First-principles data

Crystal; Symmetry; Case; Method; Remark; Result; measured
ZrTaAlC; Cm; -; PET-MAD-S 1.6 (machine-learned potential); -; "transverse speed of sound in a polycrystal 3.320 km/s; elastic Debye temperature 437.8 K"; -
CdZnSSe; Pmn21; (100) surface, 14.2 Å film; PBEsol; -; calculated smallest direct gap 1.620 eV; Cd0.5Zn0.5S0.5Se0.5 (wurtzite, P63mc): band gap 2.45 eV (film, 300 K, optical transmission)
Pt₃ZnB; C2/m; -; r2SCAN; -; "width of hyperbolic range 0.00 eV; mean interband ε2 from 800 to 2500 nm 27"; -
ScGaO₃; R3̄; -; HSE06; -; lattice thermal conductivity in its best direction at 300 K by the Boltzmann equation in HSE06 10.84 W/(m K); -
Sc₂MgCu; P4/mmm; -; r2SCAN; -; "plasma frequency 3.87 eV; rms Fermi velocity 4.41 ×10⁵ m/s; resistivity times mean free path 15.0 ×10⁻¹⁶ Ω m²; lowest plasma frequency 3.84 eV; highest plasma frequency 3.93 eV; resistivity times mean free path along best axis 14.3 ×10⁻¹⁶ Ω m²"; -
CuInTe₂ (copper indium telluride); I4̄2d; -2% biaxial strain in the (001) plane; r²SCAN0; -; calculated band gap 1.82 eV; unstrained CuInTe2 (I-42d): band gap 0.96 eV
C2/m NbAs2(20-1) on Fm-3m MgO(100); -; -; r²SCAN+rVV10; this method failed a lab check: work of separation; work of separation 0.45 J/m²; -
LaAg2Zn3; P6/mmm; -; r2SCAN; -; "resistivity at 300 K (a) 27 μΩ cm; resistivity at 300 K (c) 22 μΩ cm"; -
RbMgBi; P4/nmm; -; HSE06; -; "calculated least direct gap 0.92 eV; calculated band gap with spin-orbit coupling 0.25 eV"; -
K₂TiWN₄; I4̄; -; HSE06; -; formation energy -0.83 eV per atom; -
NaYRuH₆; F4̄3m; at 600 K; r2SCAN; -; median speed (heat carriers) 3.0 km/s; -
Cu₂ZnSnSeS₃; P1; conduction electrons; HSE06+SOC; -; "Seebeck coefficient at 300 K (doping 1e+18 per cm³) -263 μV/K; Seebeck coefficient at 300 K (doping 1e+19 per cm³) -102 μV/K; Seebeck coefficient at 300 K (doping 1e+20 per cm³) -34 μV/K"; -